Within DD-r2SCANH, CNSF5 (Pnma) is found to have a calculated band gap of 11.19 eV.
Within r2SCAN meta-GGA, ordered Ta0.75Nb0.25C (Cmmm) is found to have a unscreened plasma energy of free electrons of 7.42 eV, a least unscreened plasma energy over polarisations of 7.18 eV, a plasmonic quality −ε1/ε2 at 633 nm of 0.89, a sunlight absorbed by an opaque piece of 32 %, a daylight through a 10 nm film of 46 % and a mean interband ε2 from 800 to 2500 nm of 16.
Within r2SCAN meta-GGA, V8N (P42/mnm) is found to have a rms displacement at 298 K (V, c) of 0.066 Å, a rms displacement at 298 K (V, perpendicular to c) of 0.067 Å, a rms displacement at 298 K (N, c) of 0.064 Å and a rms displacement at 298 K (N, perpendicular to c) of 0.068 Å.
Sr2GaO3Cl (P4/nmm) was studied in r2SCAN meta-GGA, where its gap slope with pressure equals 72.6 meV/GPa, its calculated gap slope with log volume equals -4.48 eV and its hydrostatic bulk modulus equals 61.8 GPa.
MnNiRh6 (P4/mmm) was studied in r2SCAN meta-GGA, where its mean Bader charge (Mn) equals 0.91 e, its mean Bader charge (Ni) equals 0.30 e and its mean Bader charge (Rh) equals -0.20 e.
A (001) slab of Cs2Hg3Ge2S8 (P-1) (8.5 Å thin film) was studied in DFT-LDA, where its surface ionization energy equals 5.76 eV.
Ni5Ge2 (P63cm) was studied in r2SCAN meta-GGA, where its states at the Fermi level equals 0.59 per eV per atom.
Within r2SCAN+rVV10, RbAcS2 (R-3m) is found to have an energy above hull of 0.0 meV/atom, a cohesive energy of 4.89 eV/atom, a density of 4.81 g/cm³ and a formation energy with spin-orbit coupling of -2.182 eV/atom.
SrMgHfPt2 (I-4m2) was studied in r2SCAN meta-GGA, where its formation energy equals -0.89 eV per atom.
MgV2O4 (C2/c) was studied in r2SCAN+U, where its magnetic moment equals 0.00 μB per atom.
PbBrI (R-3m) (-2% equibiaxial strain in (0001)) was studied in r2SCAN+D3(BJ), where its calculated band gap equals 2.38 eV.
MnFe2ZnC (P4/mmm) was studied in r2SCAN meta-GGA, where its plasma frequency equals 2.04 eV, its rms Fermi velocity equals 1.94 ×10⁵ m/s, its resistivity times mean free path equals 25.3 ×10⁻¹⁶ Ω m², its lowest plasma frequency equals 1.84 eV, its highest plasma frequency equals 2.39 eV and its resistivity times mean free path along best axis equals 19.9 ×10⁻¹⁶ Ω m².
GaNb4S8 (F-43m) was studied in DFT (PBEsol), where its magnetic moment equals 0.00 μB per atom.
Within r2SCAN+U, BaCuCo2F8 (P-1) is found to have a bulk over shear modulus of 2.12, a longitudinal sound speed of 3.93 km/s, a transverse sound speed of 2.11 km/s, a mean sound speed of 2.36 km/s, a Debye temperature of 288 K and a minimum lattice thermal conductivity of 0.76 W/(m K).
Within r2SCAN+U, Ca2VO3 (Immm) is found to have a mean Bader basin volume (Ca) of 11.0 Å³, a mean Bader basin volume (V) of 10.9 Å³ and a mean Bader basin volume (O) of 13.8 Å³.
Within DFT-LDA, Pd3Ag2AuO6 (P2/m) is found to have a density of states within about 0.4 eV of the Fermi level of 0.347 states/eV per atom and an energy of mixing from PdAgO2 and PdAuO2 in the Pmmm structure of -13.55 meV/atom.
Within HSE06 hybrid DFT, CrGe2 (I4/mmm) (constrained to the CrSi2 lattice) is found to have a lowest optical phonon at the zone centre (negative if imaginary) of 261.0 cm⁻¹.
zirconium dodecaboride (Fm-3m) was studied in rVV10, where its bulk modulus equals 230 GPa. Experiment gives ZrB12 (Fm-3m) a bulk modulus of 234 GPa (from elastic constants measured at low temperature).
NaAgMnCl6 (C2) was studied in r2SCAN+U+rVV10 shifted to the HSE06 gap, where its refractive index at long wavelengths equals 2.15, its electronic permittivity equals 4.62, its refractive index at 589 nm equals 2.15, its birefringence at long wavelengths equals 0.667, its birefringence at 589 nm equals 0.861 and its onset of direct absorption at 1 per μm equals 1.55 eV.
Within r2SCAN meta-GGA, LaNiCu2 (R-3m) is found to have a volume of 18.1 Å³ per atom.
Within r2SCAN+rVV10, Tl2PbBe2F8 (R-3m) is found to have a calculated least direct gap of 5.14 eV and a calculated band gap with spin-orbit coupling of 4.67 eV.
RbC2N7O6 (P-1) was studied in r2SCAN meta-GGA, where its mean Bader basin volume (Rb) equals 27.9 Å³, its mean Bader basin volume (C) equals 5.9 Å³, its mean Bader basin volume (N) equals 10.5 Å³ and its mean Bader basin volume (O) equals 16.6 Å³.
Within PBEsol+DMFT at 600 K with a fixed double counting, Pd2VGe (P63/mmc) (double counting: fixed, bands: pbesol, kelvin: 600) is found to have a magnetic ions' share of the states at the poorer edge of the gap by DMFT, taken as 0 if there is no gap or a wide band sets it of 0.00 %.
Within r2SCAN meta-GGA, MgMo3S4 (P-1) is found to have an elastic constant (C11) of 212 GPa, an elastic constant (C12) of 40.9 GPa, an elastic constant (C13) of 59.2 GPa, an elastic constant (C22) of 159 GPa, an elastic constant (C23) of 47.0 GPa and an elastic constant (C33) of 185 GPa.